{"compound": "NbHfCN", "space_group": "R3m", "method": "PBEsol", "volume [Å³/atom]": 11.3}
{"compound": "Ru2AuAl3", "space_group": "Cmmm", "method": "r²SCAN", "volume [Å³/atom]": 13.9}
{"compound": "Cd2Zr3O8", "space_group": "C2/m", "system": "-1.6% uniaxial strain along [001]", "method": "r²SCAN", "volume [Å³/atom]": 14.1}
{"compound": "Si3C2Ge", "space_group": "I-4m2", "system": "under biaxial strain of -3% in the (100) plane", "method": "r²SCAN", "volume [Å³/atom]": 12.8}
{"compound": "In4(P2S6)3", "space_group": "P21/c", "experiment": "volume 22.39 Å³/atom (diffraction)", "method": "revTPSS", "remark": "it relaxed far from the starting structure", "volume [Å³/atom]": 28.0}
{"compound": "CaZrSb", "space_group": "P4/nmm", "method": "r²SCAN", "volume [Å³/atom]": 26.8}
{"compound": "Ni4GeSi", "space_group": "P4/mmm", "method": "PBEsol", "volume [Å³/atom]": 12.6}
{"compound": "V2WRu", "space_group": "Fm-3m", "method": "r²SCAN", "volume [Å³/atom]": 13.8}
{"compound": "Fe3CoGe4", "space_group": "R3", "method": "r²SCAN", "volume [Å³/atom]": 12.7}
{"compound": "Sc2HfCu4Ge4", "space_group": "Immm", "method": "r²SCAN", "volume [Å³/atom]": 15.6}
{"compound": "CoAu5", "space_group": "P4/mmm", "method": "OFR2", "volume [Å³/atom]": 16.2}
{"compound": "CdHg4SSeTe3", "space_group": "Cm", "method": "r²SCAN", "volume [Å³/atom]": 32.0}
{"compound": "chalcopyrite copper aluminium ditelluride", "system": "[100] axis strained uniaxially by -1.6%", "method": "HSE06", "volume [Å³/atom]": 27.5}
{"compound": "TiRh2Li", "space_group": "P4/mmm", "method": "HSE06", "volume [Å³/atom]": 13.3}
{"compound": "CaPdBi", "space_group": "F-43m", "method": "LDA", "volume [Å³/atom]": 24.1}
{"compound": "InSnCu2", "space_group": "P-3m1", "system": "P-3m1 order with 25% unlike pairs", "method": "PET-OMat-S (machine-learned potential)", "volume [Å³/atom]": 19.4}
{"compound": "Ba2Ni2Au", "space_group": "Immm", "method": "r²SCAN", "volume [Å³/atom]": 24.5}
{"compound": "WAlO4", "space_group": "P21/c", "experiment": "WAlO4 (C2/m): volume 9.78 Å³/atom (diffraction)", "method": "r²SCAN", "volume [Å³/atom]": 10.1}
{"compound": "BONH2", "space_group": "P21/c", "method": "HSE06+D3", "volume [Å³/atom]": 8.3}
{"compound": "rock-salt ScN", "space_group": "Fm-3m", "experiment": "volume 10.94 Å³/atom (diffraction)", "method": "PBEsol", "volume [Å³/atom]": 11.2}
{"compound": "CdZn2Te3", "space_group": "P31m", "method": "Stillinger-Weber (force field)", "volume [Å³/atom]": 30.1}
{"compound": "Au4Cd2Sn3BiSb2", "space_group": "I-42m", "method": "MS1", "volume [Å³/atom]": 24.6}
{"compound": "C4H11NO2Te", "space_group": "Pmn21", "system": "at 1.5 GPa", "method": "rVV10", "volume [Å³/atom]": 8.3}
{"compound": "C7H6ClNS", "space_group": "P21/c", "method": "r²SCAN+rVV10", "volume [Å³/atom]": 11.6}
{"compound": "K4MnNp3Te8", "space_group": "R-3m", "method": "r²SCAN+rVV10", "volume [Å³/atom]": 35.3}
{"compound": "C6H9NO4S", "space_group": "P21/c", "system": "2 GPa", "experiment": "C6H9NO4S (P21/c) at ambient pressure: volume 9.81 Å³/atom (223 K, diffraction)", "method": "rVV10", "volume [Å³/atom]": 8.9}
{"compound": "Th2Se5", "space_group": "Pbcn", "experiment": "volume 24.07 Å³/atom (diffraction)", "method": "revPBE", "volume [Å³/atom]": 25.2}
{"compound": "TaNb2W3", "space_group": "P2/m", "method": "HSE06", "volume [Å³/atom]": 16.7}
{"compound": "Nb3Rh2Pt", "space_group": "P4/mmm", "method": "r²SCAN", "volume [Å³/atom]": 15.8}
{"compound": "In4Ga3AlAs8", "space_group": "P-4m2", "system": "[110] axis strained uniaxially by +3%", "method": "HSE06", "volume [Å³/atom]": 25.8}
{"compound": "Sr2Ru4Si3Ge", "space_group": "Amm2", "system": "at 5 GPa", "method": "PBEsol", "volume [Å³/atom]": 17.1}
{"compound": "ZrTiSn2Se8", "space_group": "P2", "method": "rev-vdW-DF2", "volume [Å³/atom]": 25.1}